Simulation summary

Within DFT (r2SCAN), Ti₂CrIn (P4/mmm) is found to have an electronic density of states at the Fermi level N(E_F) of 0.34 per eV per atom.
Within r2SCAN + spin-orbit coupling, Sn₂Sb₂Te₄S (P-3m1) (remark: The undoped crystal's own electrons and holes change the coefficient by 10 μV/K or more up to 10¹⁸ per cm³ at 300 K, up to 10¹⁹ at 600 K and up to 10²⁰ at 900 K, and the second set's often at heavier doping and lower temperature too. Those values hang on the gap, and on giving electrons and holes the same relaxation time. r2SCAN usually makes a gap too narrow. HSE06 gives these bands a gap of 0.11 eV) is found to have an intrinsic S at 600 K of 55 μV K⁻¹ and an intrinsic S at 900 K of 51 μV K⁻¹.
CaCuAs (Pnma) was studied in DFT (r2SCAN), where its ρ_calc equals 5.18 g/cm3, its energy relative to competing phases equals 89 meV/atom and its cohesive energy per atom equals 3.81 eV/atom.
Within r2SCAN+rVV10, fcc Ni(111) on an orthorhombic ThS₂(001) substrate is found to have a closest atomic contact across the interface of 2.27 Å and an interfacial dipole shift of 0.924 eV.
Within Boltzmann equation in r2SCAN, GaGeSiP (R3m) (temperature: 300, grain: 20) is found to have a mean κ_lat at T = 300 K obtained by solving the phonon Boltzmann equation with r2SCAN force constants of 78.40 W/(m K), a lowest directional κ_L at 300 K (r2SCAN, phonon BTE) of 77.43 W/(m K), a lattice thermal conductivity anisotropy ratio κ_max/κ_min at 300 K (BTE, r2SCAN) of 1.04, a r2SCAN Boltzmann-equation mean phonon linewidth relative to frequency at 300 K of 0.39 %, a r2SCAN BTE coherent share of κ_lat at 300 K of 0.19 % and an average lattice thermal conductivity at 300 K for a grain size of 20 nm (r2SCAN) of 7.7 W/(m K).
Within hybrid DFT (HSE06), a lutetium-for-silicon substitution in amorphous O-Si (33.3 at.% Si, balance O) (mean over sites) (remark: this method failed its lab check; a learned potential made the glass; HSE06 spreads holes too much in silica) is found to have an E(−/0) - E_VBM of 1.98 eV and an E_CBM - E(−/0) of 5.51 eV.
Within DFT (r2SCAN), the Zr₅NbC₆ (010) surface (C2/m) (4.9 Å film) is found to have a computed band gap E_g of 0.00 eV.
Within r2SCAN+rVV10, KAs₄O₆I (P6/mmm) is found to have a conduction-band effective mass of 0.66 mₑ.
the CrBr₂ (100) surface (C2/m) (Br-terminated, with Cr beneath, from the bulk band edges) was studied in hybrid DFT (HSE06), where its E_vac − E_VBM equals 6.77 eV.
Within r2SCAN+rVV10, amorphous As₀.₃Ge₀.₃Te₀.₂₈Se₀.₁₂ (remark: a learned potential made the glass) is found to have a harmonic vibrational heat capacity per unit mass at 100 K of 0.199 J/g·K, a harmonic vibrational heat capacity per unit mass at 150 K of 0.235 J/g·K, a harmonic vibrational heat capacity per unit mass at 200 K of 0.252 J/g·K, a harmonic vibrational heat capacity per unit mass at 250 K of 0.261 J/g·K, a harmonic vibrational heat capacity per unit mass at 300 K of 0.266 J/g·K and a harmonic vibrational heat capacity per unit mass at 400 K of 0.272 J/g·K.
Within DFT (r2SCAN), Ba₂AlRuO₆ (R-3m) is found to have a minimum Al–O interatomic distance of 1.91 Å, a minimum Ru–O interatomic distance of 1.95 Å and a minimum Ba–O interatomic distance of 2.78 Å.
MoRuAu (I4mm) was studied in hybrid DFT (HSE06), where its ΔH_f equals 0.27 eV/atom.
RhOSe (Iba2) was studied in r2SCAN+rVV10, where its ρ_calc equals 7.61 g/cm3, its energy relative to competing phases equals 89 meV/atom, its cohesive energy per atom equals 4.47 eV/atom and its density of states at the Fermi energy equals 0.56 per eV per atom.
Rb₂CoMnSe₄ (Fddd) was studied in r2SCAN+rVV10, where its spin polarization at E_F equals -100 %.
A fluorine-for-oxygen substitution in zircon-type YPO₄ (in the growth that favours it most) was studied in r2SCAN with HSE06 band edges, where its defect formation energy at the valence band maximum (q = +1) equals -2.47 eV, its defect formation energy at the valence band maximum (q = 0) equals 2.57 eV and its defect formation energy at the valence band maximum (q = -1) equals 7.01 eV.
Within DFT (r2SCAN), RuSeS (Fdd2) is found to have a Bader partial charge averaged over Ru sites of 0.56 e, a Bader partial charge averaged over Se sites of -0.18 e and a Bader partial charge averaged over S sites of -0.38 e.
Ba₃PdIn₂ (C2/c) was studied in DFT (r2SCAN), where its electronic density of states at the Fermi level N(E_F) equals 0.65 per eV per atom.
Conduction electrons in LiSbF₄ (P2₁3) was studied in r2SCAN + spin-orbit coupling, where its 300 K Seebeck coefficient when doped to 1e+18 carriers per cubic centimeter equals -769 μV K⁻¹, its 300 K Seebeck coefficient when doped to 1e+19 carriers per cubic centimeter equals -571 μV K⁻¹, its 300 K Seebeck coefficient when doped to 1e+20 carriers per cubic centimeter equals -372 μV K⁻¹ and its 300 K Seebeck coefficient when doped to 1e+21 carriers per cubic centimeter equals -172 μV K⁻¹.
Within DFT (r2SCAN), Ca₂GeB₂O₇ (P-42₁m) is found to have a K/μ of 1.72, a speed of sound (longitudinal) of 8.26 km/s, a shear wave velocity of 4.72 km/s, an average sound speed v_avg of 5.25 km/s, a Θ_D of 713 K and a minimum lattice contribution to the thermal conductivity of 2.1 W/(m K).
Li₂YNpF₈ (I-4) was studied in r2SCAN+U, where its cell volume per atom equals 12.7 Å^3/atom.
Bi₄CdS₇ (Cm) was studied in r2SCAN+rVV10, where its energy separation ΔE to the next valence band equals 0.30 eV.
Within r2SCAN+U, gamma-Cu₂V₂O₇ is found to have a maximum local magnetic moment of 0.72 μ_B, a μ_0M_s of 0.00 T and an energy by which FM order is favored over the best competing order of -4 meV per magnetic atom. In the lab, Cu2V2O7 (Fdd2) shows an ordered moment of 0.93 μB (for Cu, neutron diffraction).
Within hybrid DFT (HSE06), a silicon-for-arsenic substitution in CaAs (P-62m) (site 2e at 0 0 0.29) (remark: further charges may be stable) is found to have an E(0/+) - E_VBM of 0.10 eV and an E_CBM - E(0/+) of 0.29 eV.
KTi₃Bi₅ (P6/mmm) was studied in r2SCAN+rVV10, where its worst-axis resistivity scaling figure of merit ρ_0 × λ equals 240 ×10⁻¹⁶ Ω m².
Sc₄As₂S₃ (Cm) was studied in r2SCAN+rVV10, where its magnetic moment equals 0.00 μB per atom.
Within DFT (r2SCAN), HfSiP (P4/nmm) is found to have a ħω_p of 5.44 eV, a root mean square (RMS) electron velocity on the Fermi surface of 8.25 ×10⁵ m/s, an electrical resistivity times electron MFP of 14.5 ×10⁻¹⁶ Ω m², a ħω_p,min of 2.59 eV, a maximum plasma energy ħω_p of 6.41 eV and a ρ × λ (best axis) of 10.7 ×10⁻¹⁶ Ω m².
Sc₃Hf₅ (Pmm2) was studied in DFT (r2SCAN), where its E_coh with spin-orbit coupling equals 5.26 eV/atom.
Li₈ReO₆ (R-3) was studied in DFT (r2SCAN), where its m_e* (DOS) equals 8.0 mₑ, its CB effective density of states at 300 K equals 5.7e+20 cm^-3, its energy separation to the next conduction band of the same spin equals 0.03 eV, its hole effective mass equals 7.0 mₑ, its hole DOS mass m_dh equals 8.2 mₑ and its effective valence band density of states (300 K) equals 5.9e+20 cm^-3.
C14H26Cl8Cu2N4O2 (P-1) was studied in r2SCAN+rVV10, where its minimum H–O interatomic distance equals 0.99 Å, its minimum N–H interatomic distance equals 1.03 Å, its minimum H–C interatomic distance equals 1.08 Å, its shortest C–C distance equals 1.38 Å, its minimum Cu–O interatomic distance equals 2.00 Å and its minimum H–Cl interatomic distance equals 2.03 Å.
a crystalline Au₃Ta gate on a-HfO₂, interfacial oxygen 2 nm⁻² was studied in r2SCAN with HSE06 band edges (remark: a learned potential made the glass; doubtful), where its E_F − E_v at the interface equals 3.238 eV.
Within r2SCAN+rVV10 shifted to the HSE06 gap, BaWS₄ (I4₁/a) is found to have a computed E_onset − E_g of 0.08 eV, a threshold energy for direct absorption of 10 per micrometer of 2.80 eV, a direct optical absorption coefficient α at λ = 589 nm of 0.00 per μm and an ideal solar cell efficiency η (thickness L = 0.5 μm, direct absorption) of 14.5 %.
Within DFT (r2SCAN), orthorhombic Co₂Si is found to have a magnetic moment of 0.51 μB per atom.